{"compound": "ordered Cs₀.₂₅Li₀.₇₅N₃", "space_group": "P4̄, no. 81", "method": "r2SCAN meta-GGA", "formation energy [eV per atom]": -0.09}
{"compound": "TaMo₃N₄", "space_group": "P6̄m2, no. 187", "method": "r2SCAN meta-GGA", "bulk modulus [GPa]": 364}
{"compound": "H4NBr", "space_group": "P-43m", "system": "(110) surface, 8.4 Å film", "method": "DFT (PBEsol)", "surface ionization energy [eV]": 5.57}
{"compound": "ordered AlAs₀.₇₅Sb₀.₂₅", "space_group": "I4̄2m, no. 121", "method": "PET-OMAD-S (machine-learned potential)", "bulk modulus [GPa]": 62}
{"compound": "Li₂ZnSi", "space_group": "P6₃/mmc, no. 194", "method": "DFT (PBEsol)", "resistivity at 300 K [μΩ cm]": 16.6, "expt.": "resistivity 118 μΩ cm (300 K)"}
{"compound": "ScInNb₂S₄Se₄", "space_group": "Cm, no. 8", "system": "2D sheet, 1 layer", "method": "PBE+D3(BJ)", "cleavage energy [J/m²]": 0.44}
{"compound": "ZrTi₂N₃", "space_group": "I4/mmm, no. 139", "method": "r2SCAN meta-GGA", "volume [Å³ per atom]": 10.5}
{"compound": "HfCo₃B", "space_group": "Pm3̄m, no. 221", "method": "r2SCAN meta-GGA", "volume [Å³ per atom]": 11.3}
{"compound": "CaFeVO₅", "space_group": "Pbam, no. 55", "method": "r2SCAN meta-GGA", "largest atomic moment [μB]": 3.73, "magnetisation [T]": 0.00, "lead of parallel spins over the best other order [meV per magnetic atom]": -18}
{"compound": "Ba₃Zr₃O₆N₂", "space_group": "C2/m, no. 12", "method": "diffusion Monte Carlo on cohesion (with LDA's fixed nodes)", "cohesive energy by diffusion Monte Carlo [eV per atom]": 6.55}
{"compound": "ThRhBi", "space_group": "F4̄3m, no. 216", "method": "r2SCAN meta-GGA", "formation energy [eV per atom]": -0.97}
{"compound": "Tl₂HgSe₄", "space_group": "I4̄, no. 82", "method": "r2SCAN+rVV10", "shear modulus [GPa]": 14, "Young's modulus [GPa]": 36}
{"compound": "LuNiIrB", "space_group": "P1, no. 1", "method": "r2SCAN meta-GGA", "net magnetic moment [μB per atom]": 0.00}
{"compound": "RuICl₇", "space_group": "C2, no. 5", "method": "r2SCAN+rVV10", "formation energy [eV per atom]": -0.58}
{"compound": "CaSc5Al4", "space_group": "P4/mmm", "method": "r2SCAN meta-GGA", "density [g/cm³]": 2.85, "energy above competing phases [meV/atom]": 63, "cohesive energy [eV/atom]": 3.99, "states at Fermi level [per eV per atom]": 0.45}
{"compound": "Lu₄NH₄", "space_group": "P3̄m1, no. 164", "method": "r2SCAN+rVV10", "density [g/cm³]": 10.26, "energy above competing phases [meV/atom]": 34, "cohesive energy [eV/atom]": 4.58, "states at Fermi level [per eV per atom]": 0.15}
{"compound": "LiZnVS4", "space_group": "I-4", "method": "HSE06 hybrid DFT", "computed least direct gap [eV]": 2.26}
{"compound": "FeHf(PO₄)₂", "space_group": "C2/m, no. 12", "method": "r2SCAN+U", "net magnetic moment [μB per atom]": 0.33}
{"compound": "SnSi3", "space_group": "R3m", "system": "-1.5% uniaxial strain along [0001]", "method": "CHGNet 0.3.0 (machine-learned potential)", "remark": "without LO-TO splitting", "highest zone-center phonon frequency [cm⁻¹]": 349}
{"compound": "K₄OBr₂", "space_group": "I4/mmm, no. 139", "method": "rev-vdW-DF2", "volume [Å³ per atom]": 30.8, "expt.": "volume 31.25 Å³/atom (diffraction)"}
{"compound": "TaBO₄ (tantalum orthoborate)", "space_group": "I4₁/amd, no. 141", "system": "temperature: 300, grain: 20", "method": "DFT (PBEsol)", "share of the heat-carrying phonons' scattering that is by four-phonon collisions at 300 K by the Boltzmann equation in PBEsol [%]": 2, "free path beyond which half of the heat is carried at 300 K by the Boltzmann equation in PBEsol [nm]": 197.0}
{"compound": "BiMgO(BO₃)", "space_group": "Pnma, no. 62", "method": "HSE06, on the structure from r2SCAN+rVV10", "electronic permittivity in HSE06": 3.60}
{"compound": "ZnSe₂ (zinc diselenide)", "space_group": "P4̄2₁m, no. 113", "method": "r2SCAN+D4", "computed excess of a free layer's least direct gap over its band gap [eV]": 0.56, "depth of a free layer's highest filled level below the vacuum's [eV]": 5.94, "step in the vacuum level across a free layer [eV]": 0.00, "computed excess of a free layer's band gap over the crystal's [eV]": 0.47, "net moment of a free layer [μB per nm²]": 0}
{"compound": "AlNbBr8", "space_group": "Cmcm", "method": "r2SCAN+D4", "net magnetic moment [μB per atom]": 0.00}
{"compound": "KMnBr₃", "space_group": "Pnma, no. 62", "method": "a study of an altermagnet's splitting in HSE06 (with r2SCAN+U+rVV10's k-mesh correction)", "remark": "from a coarse k-mesh", "mean altermagnetic splitting in HSE06 [eV]": 0.010}
{"compound": "SnPbSSe", "system": "2D sheet", "method": "HSE06 hybrid DFT", "remark": "doubtful", "computed smallest direct gap [eV]": 1.390}
{"compound": "ScFe4Al8", "space_group": "I4/mmm", "method": "r2SCAN meta-GGA", "density [g/cm³]": 4.37, "energy above competing phases [meV/atom]": -32, "cohesive energy [eV/atom]": 4.33, "states at Fermi level [per eV per atom]": 0.45}
{"compound": "BaCu₂Se₂", "space_group": "I4/mmm, no. 139", "system": "-0.5% biaxial strain in the (001) plane", "method": "r2SCAN+SOC", "mean electron effective mass [electron masses]": 0.25}
{"compound": "cubic barium metastannate", "space_group": "Pm3̄m, no. 221", "method": "revPBE", "remark": "doubtful", "shear modulus (Hill average) [GPa]": 86.38, "Young's modulus (Hill average) [GPa]": 208.3, "elastic constant C11 [GPa]": 236.0, "elastic constant C12 [GPa]": 58.91, "elastic constant C44 [GPa]": 84.96, "Poisson's ratio (Hill average)": 0.206, "expt.": "shear modulus 99.9 GPa (ceramic, 298 K, 95% dense), Young's modulus 244 GPa (cubic, ceramic, 298 K, about 95% dense), Poisson's ratio 0.22 (ceramic, 298 K, 95% dense, derived from measured E and G)"}
{"compound": "Y₂FeRh₃", "space_group": "P6₃/mmc, no. 194", "method": "r2SCAN meta-GGA", "net magnetic moment [μB per atom]": 0.00}
{"compound": "CuFe3O6", "space_group": "R-3", "method": "r2SCAN meta-GGA", "computed band gap [eV]": 0.69}
{"compound": "NaCoF₃", "space_group": "Cc, no. 9", "method": "DFT (PBE)", "largest atomic moment [μB]": 2.38, "magnetisation [T]": 0.00, "lead of parallel spins over the best other order [meV per magnetic atom]": -2, "expt.": "NaCoF3 (Pnma): ordered moment 2.89 μB (for Co, at 4 K, by neutron diffraction, on a powder)"}